Calculated properties

We ran r2SCAN meta-GGA on CuPdGaO4 (Imma) and found that its m_e*[100] is 0.52 mₑ, its electron effective mass along [001] is 0.72 mₑ and its effective mass of electrons along the crystallographic b axis is 1.1 mₑ.
When Rb6O(PO4)Cl (F-43m) is calculated with r2SCAN meta-GGA, the shortest P–O bond length is 1.55 angstrom, the shortest Rb–O bond length is 2.65 angstrom and the shortest Rb–Cl bond length is 3.87 angstrom.
We ran r2SCAN meta-GGA on Ca4SbPO (I4mm, No. 107) and found that its ω_LO,max is 436 cm-1.
When Li3Mg2IrO6 (C2/m, No. 12) is calculated with r2SCAN meta-GGA, the m_e*[100] is 2.0 mₑ and the effective mass of electrons along the crystallographic b axis is 2.0 mₑ.
When Ba3Zr2MoO9 (C2/m, No. 12) is calculated with r2SCAN+U, the C11 is 278 GPa, the C12 is 96.2 GPa, the C13 is 115 GPa, the C22 is 303 GPa, the C23 is 106 GPa and the C33 is 277 GPa.
We ran r2SCAN meta-GGA on RaHg2F8 (I422) and found that its per-atom electron population of the occupied Hg(5d) states is 9.5, its mercury 5d band centre (filled states only, valence band top at zero) is -5.17 eV, its per-atom electron population of the occupied F(2p) states is 5.6 and its fluorine 2p band centre (filled states only, valence band top at zero) is -2.27 eV.
We ran r2SCAN meta-GGA on Li2Pb3US6 (C2/m) and found that its shortest Li–S bond length is 2.70 angstrom, its shortest U–S bond length is 2.71 angstrom and its shortest Pb–S bond length is 2.87 angstrom.
When ZnSc2O4 (Pnma, No. 62) is calculated with DD-RSH-CAM with spin-orbit coupling, the computed band gap is 6.25 eV.
We ran r2SCAN+rVV10 with HSE06 band edges on cubic YPd3(100)/tetragonal CaHI(001) (remark: this method failed a lab check: a barrier's change between two metals on one substrate) and found that its Schottky barrier to the conduction band is 1.25 eV and its Schottky barrier to the valence band is 2.66 eV.
We ran r2SCAN meta-GGA on LiFe6Ge5 (R-3m) and found that its CIELAB lightness L* is 77, its a* (CIELAB colour) is -1, its b* is 4 and its chroma in the CIE L*a*b* colour space is 4.
We ran PBEsol+DMFT on Cu3InO6 (Cmmm, No. 65) and found that its largest long-lived d-shell local moment in the paramagnetic state is 0.405 μ_B, its largest instantaneous d-electron local moment is 1.018 μ_B and its quasiparticle mass enhancement is 1.635.
We ran r2SCAN+D3(BJ) on C4H2N2O4 (P21/c) (at 4.5 GPa) and found that its average volume per atom is 8.5 Å3/atom. Measurements on C4H2N2O4 (P21/c) at ambient pressure find a volume of 10.12 Å³/atom (293 K, diffraction).
When SnGe3Si6 (Imm2, No. 44) ((100) plane strained biaxially by +3%, remaining dimensions unchanged) is calculated with DFT (PBEsol), the lowest q = 0 optical phonon frequency ν_opt (minus sign if imaginary) is 55.58 cm-1.
We ran HSE06 hybrid DFT on RaAtF (P4/nmm, No. 129) and found that its computed smallest direct gap is 4.15 eV, its computed SOC-corrected band gap is 3.16 eV and its computed lowest direct energy gap with spin–orbit effects is 3.16 eV.
When interstitial H in Cu2MgSnS4 (I-42m) (in the growth that favours it most) is calculated with r2SCAN with HSE06 band edges, the charge-state +1 formation energy (E_F at the VB maximum) is 0.77 eV, the charge-state 0 formation energy (E_F at the VB maximum) is 2.21 eV and the charge-state -1 formation energy (E_F at the VB maximum) is 3.05 eV.
When K6MgTe4 (P63mc, No. 186) is calculated with r2SCAN+rVV10, the mean atoms-in-molecules (AIM) basin volume for K is 24.1 Å^3, the mean atoms-in-molecules (AIM) basin volume for Mg is 7.5 Å^3 and the mean atoms-in-molecules (AIM) basin volume for Te is 64.7 Å^3.